Computed values

r2SCAN+rVV10 gives amorphous Si oxynitride with 18% N (remark: a learned potential made the glass; this method failed its lab check; its conductivities tend to be low) a Allen-Feldman thermal conductivity (600 K) of 1.23 W/(m K).
r2SCAN gives the 99Ru Mössbauer effect in GaRu$_3$Sc$_2$ (space group R$\bar{3}$m, no. 166) an isomer shift against Ru metal (Ru) of 0.00 mm/s, a quadrupole coupling (Ru) of -0.57 mm/s, a field gradient Vzz (Ru) of -7.38 ×10²¹ V/m² and a field gradient's asymmetry (Ru) of 0.71.
HSE06 gives GaCsTe$_2$ (space group I$\bar{4}$2d, no. 122) a volume of 40 Å³ per atom. In experiments on GaCsTe2 (C2/c), the volume is 38.40 Å³/atom (diffraction).
r2SCAN gives geikielite (TiMgO$_3$) (at 600 K) a cubic forces at classical thermal displacements percent of harmonic of 19, a four phonon percent of heat carrying phonons scattering of 9 and a tunnelling percent of conductivity of 16.
r2SCAN predicts that TiCr$_2$S$_4$ (space group C2/m, no. 12) has a hydrostatic bulk modulus of 77.9 GPa.
r2SCAN predicts that ordered PbZr$_{0.5}$Ti$_{0.5}$O$_3$(11$\bar{2}$0) surface (space group R3m, no. 160) (outermost layer O, subsurface a half-occupied layer of O and Pb$_2$ZrTiO$_2$, from the bulk band edges) has a surface electron affinity of 2.0 eV.
r2SCAN gives the 99Ru Mössbauer spectrum of Y2Ru5Ga9 (space group I4/mmm) a mean isomer shift against Ru metal of -0.56 mm/s.
PBEsol predicts that Sn$_2$PbS$_3$ (space group P$\bar{3}$m1, no. 164) has a volume of 24 Å³ per atom.
r2SCAN predicts that Au$_7$Ag$_5$ (space group C2/m, no. 12) has a states at Fermi level with spin-orbit coupling of 0.26 per eV per atom.
PBEsol gives Na$_4$SeO$_5$ (space group I4, no. 79) an elastic constant C33 of 71.00 GPa, an elastic constant C44 of 36.87 GPa, a Poisson's ratio (Hill average) of 0.229, a longitudinal speed of sound in a polycrystal of 4.757 km/s, a transverse speed of sound in a polycrystal of 2.820 km/s and an elastic Debye temperature of 401.5 K.
r2SCAN+rVV10 gives a cubic Fe(110)/orthorhombic CaAg(001) stack a work of separation of 2.48 J/m², a shortest distance across of 2.63 Å and a contact potential of 1.87 eV.
r2SCAN+rVV10 predicts that low-temperature GeS$_2$ (space group Fdd2, no. 43) (at 300 K) has a frequency below which heat is carried (50%) of 31 cm-1 and a frequency below which heat is carried (90%) of 189 cm-1.
r2SCAN predicts that double perovskite NbDySr$_2$O$_6$ has a rms displacement at 298 K (Nb, a) of 0.058 Å, a rms displacement at 298 K (Nb, b) of 0.058 Å, a rms displacement at 298 K (Nb, c) of 0.058 Å, a rms displacement at 298 K (O, a) of 0.090 Å, a rms displacement at 298 K (O, b) of 0.093 Å and a rms displacement at 298 K (O, c) of 0.092 Å.
r2SCAN+rVV10 with HSE06 band edges predicts that HfO$_2$(001) (Pbca)/K2NiF4-type Ba$_2$ZrS$_4$(001) has a valence offset (film less substrate) of -1.20 eV and a conduction offset (film less substrate) of 3.45 eV.
r2SCAN predicts that Co4PtRh3 (space group R3m) (at 5 GPa) has a lattice constant a of 2.624 Å, a lattice constant c of 50.36 Å, a density of 12.27 g/cm³, a mean distance to the nearest neighbour of 2.505 Å, a shortest distance from Pt to its first shell of neighbours of 2.624 Å and a longest distance from Pt to its first shell of neighbours of 2.814 Å.
r2SCAN+U and HSE06 predicts that CrAlGaF$_6$ (space group C2, no. 5) (remark: signs depend on the cell's orientation) has a piezoelectric stress coefficient (e14) of 0.09 C/m², a piezoelectric stress coefficient (e16) of 0.09 C/m², a piezoelectric stress coefficient (e21) of 0.50 C/m², a piezoelectric stress coefficient (e22) of 0.27 C/m², a piezoelectric stress coefficient (e23) of 0.22 C/m² and a piezoelectric stress coefficient (e25) of 0.09 C/m².
HSE06 gives AuSbO4 (space group I-4) a calculated smallest direct gap of 3.848 eV.
r2SCAN gives CuPd$_2$Ca$_2$ (space group Fdd2, no. 43) an interband ε2 (0.5 eV) of 68, an interband ε2 (0.75 eV) of 45, an interband ε2 (1 eV) of 30, an interband ε2 (1.25 eV) of 23, an interband ε2 (1.5 eV) of 15 and an interband ε2 (2 eV) of 11.
r2SCAN predicts that Au$_4$Ag$_3$Ge (space group I4/mmm, no. 139) has a states at Fermi level with spin-orbit coupling of 0.28 per eV per atom.
PBE gives Ce$_{15}$B$_8$N$_{25}$ (space group R$\bar{3}$c, no. 167) a lattice constant a of 14.138 Å and a lattice constant c of 20.891 Å. In experiments on Ce15B8N25 (R-3c), a = 14.5, c = 21.155 Å (diffraction).
r2SCAN gives Sn$_4$Pd$_2$La$_3$ (space group C2/m, no. 12) an electrons per atom (filled shells, La 5d) of 2.1, a band centre from the Fermi level (filled shells, La 5d) of -2.05 eV, an electrons per atom (filled shells, La 4f) of 0.1, a band centre from the Fermi level (filled shells, La 4f) of -1.56 eV, an electrons per atom (filled shells, Pd 4d) of 9.3 and a band centre from the Fermi level (filled shells, Pd 4d) of -3.06 eV.
r2SCAN predicts that Ru$_4$MnV$_3$ (space group R$\bar{3}$m, no. 166) (remark: metallic, and in good metals electrons carry most of the heat) has a bulk over shear modulus of 2.19, a longitudinal sound speed of 6.53 km/s, a transverse sound speed of 3.48 km/s, a mean sound speed of 3.89 km/s, a Debye temperature of 487 K and a minimum lattice thermal conductivity of 1.3 W/(m K).
r2SCAN gives cubic perovskite NdAlO3 (space group Pm-3m) a nearest neighbours (Al–O) of 1.87 Å and a nearest neighbours (Nd–O) of 2.65 Å.
r2SCAN+U predicts that the (011) surface of NiCrO4 (space group Cmcm) (ending in 4 O over Cr) has a filled surface states above valence top of 0.46 eV and a tensile surface stress averaged over directions of 0.3 N/m.
PET-OMAD-S (machine-learned potential) gives MgAuCa$_2$ (space group P4/mmm, no. 123) a lowest optical phonon at the zone centre (negative if imaginary) of 27.11 cm⁻¹.
PET-OMat-S (machine-learned potential) gives Ni$_5$PdPt (space group Imm2, no. 44) a lowest optical phonon at the zone centre (negative if imaginary) of 76.08 cm⁻¹.
r2SCAN with HSE06 band edges gives a nitrogen substitutional on oxygen in CaGe$_2$O$_5$ (space group Pbam, no. 55) (site 4h at 0.16 0.07 0.5, in the growth that favours it most) (remark: further charges may be stable) a formation energy with Fermi level in mid gap of 2.41 eV.
r2SCAN gives orthorhombic Ta$_2$CuO$_6$ (at 300 K) a cubic forces at classical thermal displacements percent of harmonic of 15, a four phonon percent of heat carrying phonons scattering of 8 and a tunnelling percent of conductivity of 6.
revTPSS predicts that Ir$_6$CrTa (space group P4/mmm, no. 123) (remark: doubtful) has a refractive index at 589 nm of 4.602.
r2SCAN with HSE06 band edges predicts that a-HfO$_2$ with a crystalline Pt$_3$Ti overlayer, interfacial oxygen 7 nm⁻² (remark: a learned potential made the glass; doubtful) has a hole barrier of 2.786 eV.
r2SCAN predicts that SrLiAs (space group Pnma, no. 62) has a distance to the next valence band of 0.03 eV.
r2SCAN with HSE06 band edges predicts that interstitial H in wolframite InTaO4 (space group P2/c) has a transition level above valence band (+1/0) of 4.58 eV and a transition level below conduction band (+1/0) of 0.72 eV.